When Mn3Sn (P6_3/mmc) is calculated with vdW-DF-cx, the isotropic shear modulus is 57.9 GPa, the Young's modulus (isotropic average) is 151 GPa, the isotropic Poisson ratio ν is 0.307, the elastic modulus C11 is 239 GPa, the elastic modulus C12 is 96.5 GPa and the elastic modulus C13 is 63.3 GPa. In the lab, it shows a C13 of 18.1 GPa (hexagonal kagome, antiferromagnetic, single crystal, 300 K, resonant ultrasound spectroscopy). When C15 CaAl2 is calculated with SCAN, the isotropic shear modulus is 42.9 GPa, the Young's modulus (isotropic average) is 104 GPa, the isotropic Poisson ratio ν is 0.213, the elastic modulus C11 is 122 GPa, the elastic modulus C12 is 29.5 GPa and the elastic modulus C13 is 29.5 GPa. When it is measured, the Young's modulus is 85.5 GPa (nanoindentation) and the C11 is 97 GPa. We ran BEEF-vdW on pyrite-type PtAs2 and found that its isotropic shear modulus is 76.7 GPa, its Young's modulus (isotropic average) is 190 GPa, its isotropic Poisson ratio ν is 0.237, its elastic modulus C11 is 262 GPa, its elastic modulus C12 is 49.0 GPa and its elastic modulus C13 is 49.0 GPa. We ran OFR2 on fcc Ir (Fm-3m) and found that its isotropic shear modulus is 236 GPa, its Young's modulus (isotropic average) is 588 GPa, its isotropic Poisson ratio ν is 0.245, its elastic modulus C11 is 636 GPa, its elastic modulus C12 is 258 GPa and its elastic modulus C13 is 258 GPa. In the lab, it shows a shear modulus of 210 GPa (fcc, 298 K, annealed), a Young's modulus of 517 GPa, a Poisson's ratio of 0.26 (fcc, 293 K), a C11 of 600 GPa (fcc, single crystal, 298 K) and a C12 of 242 GPa (single crystal, 300 K). We ran revPBE on CuMnO2 (C2/m) and found that its isotropic shear modulus is 37.1 GPa, its Young's modulus (isotropic average) is 97.4 GPa, its isotropic Poisson ratio ν is 0.314, its elastic modulus C11 is 73.0 GPa, its elastic modulus C12 is 41.3 GPa and its elastic modulus C13 is 51.7 GPa. We ran PBE0 on Be4Si2O7(OH)2 (Cmc21) and found that its isotropic shear modulus is 78.8 GPa, its Young's modulus (isotropic average) is 177 GPa, its isotropic Poisson ratio ν is 0.123, its elastic modulus C11 is 238 GPa, its elastic modulus C12 is 13.8 GPa and its elastic modulus C13 is 27.2 GPa. We ran AM05 on B1 LiF and found that its isotropic shear modulus is 48.7 GPa, its Young's modulus (isotropic average) is 118 GPa, its isotropic Poisson ratio ν is 0.208, its elastic modulus C11 is 114 GPa, its elastic modulus C12 is 43.5 GPa and its elastic modulus C13 is 43.5 GPa. Experimentally, it has a shear modulus of 46 GPa (polycrystal, 298 K), a Young's modulus of 110 GPa, a Poisson's ratio of 0.22 (rocksalt, single crystal), a C11 of 112 GPa (293 K) and a C12 of 46 GPa (cubic, single crystal, 298 K). We ran revPBE+D3 on gamma-CuI (F-43m) and found that its isotropic shear modulus is 13.5 GPa, its Young's modulus (isotropic average) is 37.0 GPa, its isotropic Poisson ratio ν is 0.373, its elastic modulus C11 is 58.2 GPa, its elastic modulus C12 is 43.5 GPa and its elastic modulus C13 is 43.5 GPa. In experiments on it, the C11 is 45.1 GPa (sphalerite) and the C12 is 30.7 GPa (sphalerite). We ran PBE+U on rutile-type MnF2 and found that its isotropic shear modulus is 27.9 GPa, its Young's modulus (isotropic average) is 74.9 GPa, its isotropic Poisson ratio ν is 0.342, its elastic modulus C11 is 91.6 GPa, its elastic modulus C12 is 70.1 GPa and its elastic modulus C13 is 63.2 GPa. As measured, MnF2 (P42/mnm) has a shear modulus of 30.84 GPa (rutile, 298 K, Hill average from single-crystal elastic constants, resonance), a Poisson's ratio of 0.341 (rutile, 300 K, Hill average of single-crystal constants, pulse ultrasonic), a C11 of 100.2 GPa (rutile, single crystal, resonance frequency), a C12 of 79.7 GPa (295 K, average of earlier room-temperature measurements) and a C13 of 70.9 GPa (295 K, average of earlier room-temperature measurements). When Co2SiO4 (Pnma) is calculated with r2SCAN+rVV10, the isotropic shear modulus is 63.7 GPa, the Young's modulus (isotropic average) is 168 GPa, the isotropic Poisson ratio ν is 0.321, the elastic modulus C11 is 205 GPa, the elastic modulus C12 is 108 GPa and the elastic modulus C13 is 116 GPa. Measurements on it find a shear modulus of 62 GPa (ultrasonic resonance) and a Poisson's ratio of 0.316 (olivine, single crystal, 298 K, Hill average of single-crystal constants, resonance). We ran vdW-DF2 on spinel ZnCr2S4 (Fd-3m) and found that its isotropic shear modulus is 39.2 GPa, its Young's modulus (isotropic average) is 100 GPa, its isotropic Poisson ratio ν is 0.278, its elastic modulus C11 is 116 GPa, its elastic modulus C12 is 54.9 GPa and its elastic modulus C13 is 54.9 GPa. We ran PBE on Hf2SnC MAX phase (P63/mmc) and found that its isotropic shear modulus is 85.4 GPa, its Young's modulus (isotropic average) is 212 GPa, its isotropic Poisson ratio ν is 0.242, its elastic modulus C11 is 241 GPa, its elastic modulus C12 is 60.5 GPa and its elastic modulus C13 is 99.5 GPa. As measured, it has a Young's modulus of 237 GPa (211 MAX phase). We ran r2SCAN+D3 on zinc-blende GaP (F-43m) and found that its isotropic shear modulus is 58.6 GPa, its Young's modulus (isotropic average) is 145 GPa, its isotropic Poisson ratio ν is 0.234, its elastic modulus C11 is 145 GPa, its elastic modulus C12 is 63.1 GPa and its elastic modulus C13 is 63.1 GPa. Experimentally, GaP (F-43m) has a shear modulus of 56.5 GPa, a Young's modulus of 142.9 GPa (zincblende, isotropic polycrystal average), a Poisson's ratio of 0.244 (isotropic average of measured elastic constants), a C11 of 141.2 GPa (single crystal, 300 K) and a C12 of 62.53 GPa (single crystal, 300 K). We ran HSEsol on bismuthinite (Bi2S3) (Pnma) and found that its isotropic shear modulus is 19.3 GPa, its Young's modulus (isotropic average) is 48.6 GPa, its isotropic Poisson ratio ν is 0.259, its elastic modulus C11 is 37.8 GPa, its elastic modulus C12 is 19.6 GPa and its elastic modulus C13 is 15.8 GPa. As measured, it has a Young's modulus of 41.5 GPa. When NdB6 (Pm-3m) is calculated with BEEF-vdW, the isotropic shear modulus is 108 GPa, the Young's modulus (isotropic average) is 269 GPa, the isotropic Poisson ratio ν is 0.245, the elastic modulus C11 is 461 GPa, the elastic modulus C12 is 32.5 GPa and the elastic modulus C13 is 32.5 GPa. As measured, it has a C11 of 469 GPa (single crystal, 200 K, ultrasonic) and a C12 of 73 GPa (single crystal, 200 K, ultrasonic). We ran r2SCAN+rVV10 on zinc-blende CuCl (F-43m) and found that its isotropic shear modulus is 7.83 GPa, its Young's modulus (isotropic average) is 22.5 GPa, its isotropic Poisson ratio ν is 0.438, its elastic modulus C11 is 67.1 GPa, its elastic modulus C12 is 58.0 GPa and its elastic modulus C13 is 58.0 GPa. As measured, CuCl (F-43m) has a shear modulus of 8.9 GPa, a Young's modulus of 24.8 GPa, a Poisson's ratio of 0.396 (zincblende, Hill average from single-crystal stiffnesses, ultrasonic pulse), a C11 of 47 GPa (sphalerite, 300 K) and a C12 of 36.3 GPa (cubic, single crystal, 298 K). When ilmenite MgTiO3 is calculated with MS2, the isotropic shear modulus is 94.7 GPa, the Young's modulus (isotropic average) is 242 GPa, the isotropic Poisson ratio ν is 0.276, the elastic modulus C11 is 345 GPa, the elastic modulus C12 is 145 GPa and the elastic modulus C13 is 93.4 GPa. We ran LDA on C16 Zr2Ni (I4/mcm) and found that its isotropic shear modulus is 26.3 GPa, its Young's modulus (isotropic average) is 74.3 GPa, its isotropic Poisson ratio ν is 0.411, its elastic modulus C11 is 190 GPa, its elastic modulus C12 is 140 GPa and its elastic modulus C13 is 103 GPa. Experimentally, it has a C11 of 154.77 GPa (single crystal, 293 K), a C12 of 134 GPa (CuAl2 (C16) type) and a C13 of 85.7 GPa (single crystal, 293 K). Experimentally, Zr2Ni (I4/mcm) has a Young's modulus of 76.82 GPa (polycrystal, film, nanoindentation). We ran PBEsol on MgIn2S4 (Imma) and found that its isotropic shear modulus is 26.3 GPa, its Young's modulus (isotropic average) is 70.4 GPa and its isotropic Poisson ratio ν is 0.337. We ran HSEsol on α-CsCl and found that its isotropic shear modulus is 11.1 GPa, its Young's modulus (isotropic average) is 27.8 GPa, its isotropic Poisson ratio ν is 0.255, its elastic modulus C11 is 38.5 GPa, its elastic modulus C12 is 9.1 GPa and its elastic modulus C13 is 9.1 GPa. Experiment gives it a shear modulus of 10 GPa (cubic, 293 K, polycrystal average from single-crystal data), a Young's modulus of 25.17 GPa (CsCl structure, polycrystal, 298 K, Voigt-Reuss-Hill average of single-crystal constants, from single-crystal elastic constants), a Poisson's ratio of 0.27, a C11 of 36.4 GPa (cesium chloride) and a C12 of 9 GPa (CsCl type, 298 K). When NaCaB5O6(OH)6·5H2O (P-1) is calculated with LAK, the isotropic shear modulus is 19.1 GPa, the Young's modulus (isotropic average) is 50.1 GPa, the isotropic Poisson ratio ν is 0.311, the elastic modulus C11 is 84.7 GPa, the elastic modulus C12 is 23.1 GPa and the elastic modulus C13 is 25.0 GPa. When tetragonal NaBH4 (P4_2/nmc) is calculated with revPBE, the isotropic shear modulus is 7.11 GPa, the Young's modulus (isotropic average) is 18.4 GPa and the isotropic Poisson ratio ν is 0.295. When CaFeSi2O6 (C2/c) is calculated with optB88-vdW, the isotropic shear modulus is 59.6 GPa, the Young's modulus (isotropic average) is 154 GPa, the isotropic Poisson ratio ν is 0.289, the elastic modulus C11 is 231 GPa, the elastic modulus C12 is 93.7 GPa and the elastic modulus C13 is 69.9 GPa. Experiment gives it a shear modulus of 61 GPa (hedenbergite, single crystal, 298 K, isotropic average). We ran PBE+D3 on BN (F-43m) and found that its isotropic shear modulus is 391 GPa, its Young's modulus (isotropic average) is 875 GPa, its isotropic Poisson ratio ν is 0.118, its elastic modulus C11 is 794 GPa, its elastic modulus C12 is 175 GPa and its elastic modulus C13 is 175 GPa. In experiments on BN (F-43m), the shear modulus is 409 GPa (cubic, isotropic average), the Young's modulus is 909 GPa (cubic (c-BN)), the Poisson's ratio is 0.15 (cubic), the C11 is 820 GPa (cubic (c-BN)) and the C12 is 190 GPa (cubic, 298 K). When Bi2Ge3O9 (P6_3/m) is calculated with LDA, the isotropic shear modulus is 34.1 GPa, the Young's modulus (isotropic average) is 86.1 GPa, the isotropic Poisson ratio ν is 0.264, the elastic modulus C11 is 122 GPa, the elastic modulus C12 is 30.0 GPa and the elastic modulus C13 is 39.1 GPa. When Th3P4-type La3S4 is calculated with optB88-vdW, the isotropic shear modulus is 31.5 GPa, the Young's modulus (isotropic average) is 83.3 GPa, the isotropic Poisson ratio ν is 0.324, the elastic modulus C11 is 122 GPa, the elastic modulus C12 is 57.8 GPa and the elastic modulus C13 is 57.8 GPa. When BaB6 (Pm-3m) is calculated with PBE, the isotropic shear modulus is 130 GPa, the Young's modulus (isotropic average) is 300 GPa, the isotropic Poisson ratio ν is 0.154, the elastic modulus C11 is 383 GPa, the elastic modulus C12 is 25.3 GPa and the elastic modulus C13 is 25.3 GPa. Measurements on BaB6 (Pm-3m) find a Young's modulus of 385.4 GPa (293 K). When hexagonal ReB2 (P63/mmc) is calculated with LDA, the isotropic shear modulus is 294 GPa, the Young's modulus (isotropic average) is 696 GPa, the isotropic Poisson ratio ν is 0.186, the elastic modulus C11 is 686 GPa, the elastic modulus C12 is 177 GPa and the elastic modulus C13 is 140 GPa. Experimentally, it has a shear modulus of 273 GPa (hexagonal ReB2 type, 295 K, resonant ultrasound spectroscopy), a Young's modulus of 712 GPa, a Poisson's ratio of 0.163 (polycrystal, 300 K, resonant ultrasound spectroscopy), a C11 of 674 GPa (hexagonal ReB2 type, 295 K, resonant ultrasound spectroscopy), a C12 of 192 GPa (hexagonal ReB2 type, 295 K, resonant ultrasound spectroscopy) and a C13 of 185 GPa (295 K, resonant ultrasound spectroscopy). When skutterudite CoAs3 is calculated with r²SCAN, the isotropic shear modulus is 97.0 GPa, the Young's modulus (isotropic average) is 231 GPa, the isotropic Poisson ratio ν is 0.189, the elastic modulus C11 is 270 GPa, the elastic modulus C12 is 50.2 GPa and the elastic modulus C13 is 50.2 GPa. When wolframite-type MgWO4 is calculated with BLYP, the isotropic shear modulus is 49.7 GPa, the Young's modulus (isotropic average) is 132 GPa, the isotropic Poisson ratio ν is 0.325, the elastic modulus C11 is 203 GPa, the elastic modulus C12 is 78.2 GPa and the elastic modulus C13 is 85.0 GPa. When α-Mg3Bi2 (P-3m1) is calculated with rVV10, the isotropic shear modulus is 12.8 GPa, the Young's modulus (isotropic average) is 34.2 GPa, the isotropic Poisson ratio ν is 0.339, the elastic modulus C11 is 57.5 GPa, the elastic modulus C12 is 31.1 GPa and the elastic modulus C13 is 18.9 GPa. As measured, it has a shear modulus of 13.4 GPa (resonant ultrasound spectroscopy) and a Young's modulus of 36 GPa (by resonant ultrasound spectroscopy). When NaClO3 (P213) is calculated with PBE, the isotropic shear modulus is 12.5 GPa, the Young's modulus (isotropic average) is 31.6 GPa, the isotropic Poisson ratio ν is 0.270, the elastic modulus C11 is 42.8 GPa, the elastic modulus C12 is 13.0 GPa and the elastic modulus C13 is 13.0 GPa. Measurements on NaClO3 (P213) find a shear modulus of 13.56 GPa (cubic, 298 K, Hill average of single-crystal constants, resonance), a Poisson's ratio of 0.277 (cubic, 298 K, Hill average of single-crystal constants, resonance), a C11 of 49.9 GPa (single crystal, 293 K, ultrasonic) and a C12 of 14.1 GPa (single crystal, 293 K, ultrasonic).